I$\bar{4}$2m Zr$_{3}$GeO$_{8}$(001) covered by I4/mmm MoSi$_{2}$(001) / r²SCAN+rVV10 (remark: this method failed a lab check: work of separation) / interfacial work of separation: 1.89 J m-2
BaTa$_{2}$S$_{6}$ (C2/m, monoclinic) / r²SCAN+rVV10 (remark: has imaginary modes) / lowest phonon frequency ω$_{min}$ (imaginary shown as negative): -45 cm-1 / maximum phonon frequency: 453 cm-1 / maximum ω$_{LO}$(Γ): 453 cm-1
Y$_{5}$Cu$_{2}$Au (I4/mcm, tetragonal) / DFT-r2SCAN / ρλ along the worst axis: 40.6 ×10⁻¹⁶ Ω m² / current spin polarisation P: 3 %
Sc$_{3}$MgZn$_{8}$ (R3m, rhombohedral) / DFT-r2SCAN / bulk elastic modulus: 87 GPa
FeCo$_{2}$CuN (P4/mmm, tetragonal) / r²SCAN+SOC / anisotropy constant K: -1.59 MJ/m³ / MCA energy: -0.17 meV per magnetic atom / μ₀M_spin: 1.29 T
Ti3Ir4Zn (Pmma) / DFT-r2SCAN / distance between the nearest titanium and iridium atoms: 2.62 Å / distance between the nearest iridium and zinc atoms: 2.67 Å
Nb$_{3}$B$_{2}$ (P4/mbm, tetragonal) / DFT-r2SCAN / plasma frequency along the a axis: 4.3 eV / plasma frequency ω$_{p}$ along c: 5.5 eV
Y$_{3}$Ru$_{2}$Sn$_{3}$ (C2/m, monoclinic) / DFT-r2SCAN / EFG tensor eigenvalue V$_{zz}$ for Ru: 15.8 ×10²¹ V/m² / EFG asymmetry (Ru): 0.61 / Ru NQCC (absolute value): 175 MHz / highest Ru NQR frequency: 49.5 MHz
CaRh2Sb2 (P4/nmm) / DFT-r2SCAN / ρ$_{calc}$: 7.63 g/cm³ / E$_{coh}$: 4.35 eV per atom / total density of states (TDOS) at E$_{F}$: 0.509 per eV per atom
substitutional Pd on the Ti site at the TiSi(010)/Si(110) interface, 0.8×10¹⁴/cm² / DFT-r2SCAN (remark: another sort of site lies lower; a nearly equal site gives another shift; the contact is strongly strained; an idealized interface; this method failed its lab check) / segregation energy from bulk TiSi: -0.80 eV
CaAgZnSi2 (I-4m2), +3% biaxial strain in the (001) plane, other dimensions held / HSEsol / softest optical mode frequency at q = 0 (negative if unstable): 79.80 cm-1
non-crystalline Si–B–O–N (38.7 at.% Si, 2.5 at.% B, 14.1 at.% O and 44.7 at.% N) / r²SCAN with HSE06's shift (remark: a learned potential made the glass) / calculated Tauc band gap: 4.991 eV / refractive index at 633 nm: 1.917
Sc$_{2}$AuGa$_{2}$ (P4/mbm, tetragonal) / DFT-r2SCAN / L*: 74 / a* coordinate in CIELAB color space: 2 / CIE 1976 b* coordinate: -5 / CIELAB chroma C*: 5
Ba$_{8}$PN$_{2}$ (C2/m, monoclinic) / r²SCAN+rVV10 / shear modulus of elasticity: 2.8 GPa / Young's modulus (Y): 7.6 GPa / Poisson's ratio ν: 0.33 / ρ$_{calc}$: 3.35 g/cm³ / incompressibility K: 7.5 GPa / A^U: 1.6
Rb2GeClBr5 (I4mm) / DFT-HSE06 / calculated smallest direct gap: 2.127 eV
Te$_{2}$SO$_{7}$ (Pmn2$_{1}$, orthorhombic), carbon dopant on an oxygen site, 2a site at (0, 0.36, 0.22) / r²SCAN+rVV10 with HSE06 band edges (remark: The perfect crystal gains by a distortion that a defect or a carrier set off in another calculation, so it is probably unstable at 0 K, and these numbers are for the undistorted form) / E(+/2+) - E$_{VBM}$: 2.05 eV / E$_{CBM}$ - E(+/2+): 2.40 eV / E(0/+) - E$_{VBM}$: 2.11 eV / E$_{CBM}$ - E(0/+): 2.34 eV / E(−/0) - E$_{VBM}$: 2.18 eV / E$_{CBM}$ - E(−/0): 2.27 eV
LuTiSi (P4/nmm, tetragonal) / DFT-r2SCAN / σ$_{abs}$/V for a small spherical nanoparticle in water at λ = 400–700 nm: 13 μm²/μm³ / σ$_{abs}$/V for a small spherical nanoparticle in water at λ = 700–1350 nm: 5.7 μm²/μm³
C14H13N3O6 (P21) / r²SCAN+rVV10 / hole effective mass along [010]: 4.6 m0 / a-axis hole mass m$_{h}$,a: 21 m0
Sr2Pt4InGe3 (P-4m2) / DFT-r2SCAN / ρ$_{calc}$: 10.5 g/cm³
Sr$_{2}$IrRuFe$_{2}$Si$_{4}$ (C222, orthorhombic) / DFT (LDA) / total magnetic moment per atom: 0.10 μB per atom
BaCa$_{2}$MgSi$_{2}$O$_{8}$ (P$\bar{3}$, trigonal), for T = 300 K / DFT-r2SCAN / percentage ratio of third-order to harmonic forces under classical thermal sampling: 14 / percentage contribution of four-phonon processes to the scattering of heat-carrying phonons: 13 / percentage of lattice thermal conductivity from wave-like tunnelling: 13
Ba$_{2}$PtO$_{3}$ (Immm, orthorhombic), valence-band holes / r²SCAN+SOC (remark: The undoped crystal's own electrons and holes change the coefficient by 10 μV/K or more up to 10¹⁸ per cm³ at 300 K, up to 10²⁰ at 600 K and up to 10²⁰ at 900 K, and the second set's often at heavier doping and lower temperature too. Those values, of which some even have their sign reversed, hang on the gap, and on giving electrons and holes the same relaxation time. r2SCAN usually makes a gap too narrow. HSE06 gives these bands a gap of 1.71 eV) / maximum S²σ/τ at 300 K: 12 ×10¹⁰ W/(m K² s) / maximum S²σ/τ at 600 K: 29 ×10¹⁰ W/(m K² s) / maximum S²σ/τ at 900 K: 40 ×10¹⁰ W/(m K² s)
chalcopyrite In$_{0.5}$Ga$_{0.5}$P, indium-site vacancy / r²SCAN with HSE06 band edges / number of unpaired electrons in the +3 charge state: 0.00 / number of unpaired electrons in the +1 charge state: 0.00 / number of unpaired electrons in the -1 charge state: 0.00 / number of unpaired electrons in the -2 charge state: 1 / number of unpaired electrons in the -3 charge state: 0.00
C$_{10}$H$_{2}$F$_{4}$O$_{2}$S (P$\bar{1}$, triclinic) / DFT-r2SCAN / E$_{g}$ (r2SCAN, no SOC): 3.24 eV
YScSb2O8 (I-4m2) / DFT-r2SCAN / mean atomic volume: 13.8 Å³/atom
SrRuIn$_{4}$ (Pmma, orthorhombic) / DFT-r2SCAN / ΔH$_{f}$: -0.35 eV per atom
YHfIrO6 (P-31c) / DFT-HSE06 / calculated energy gap: 1.50 eV
sulvanite-type copper tantalum sulfide, tantalum antisite on the copper site / r²SCAN with HSE06 band edges / E(0/+) - E$_{VBM}$: 1.41 eV / E$_{CBM}$ - E(0/+): 1.51 eV / E(−/0) - E$_{VBM}$: 2.50 eV / E$_{CBM}$ - E(−/0): 0.42 eV
C$_{11}$H$_{11}$N$_{3}$S$_{2}$ (P$\bar{1}$, triclinic) / r²SCAN+rVV10 / formation energy relative to the convex hull: 190 meV/atom / E$_{coh}$: 4.88 eV per atom / ρ$_{calc}$: 1.51 g/cm³
KUO$_{2}$S (P4mm, tetragonal) / DFT-r2SCAN / mean K Bader volume: 18.9 Å3 / mean U Bader volume: 16.8 Å3 / mean O Bader volume: 16.4 Å3 / mean S Bader volume: 29.4 Å3
samarium aluminate perovskite / revTPSS / lattice constant a: 5.288 Å / b-axis length: 7.479 Å / unit-cell edge length c: 5.301 Å [observed: a = 5.29, b = 7.474, c = 5.291 Å (diffraction, on the paper's own axes)]
WSb$_{2}$F (P4/nmm, tetragonal) / r²SCAN+rVV10 / mean atomic volume: 19.5 Å³/atom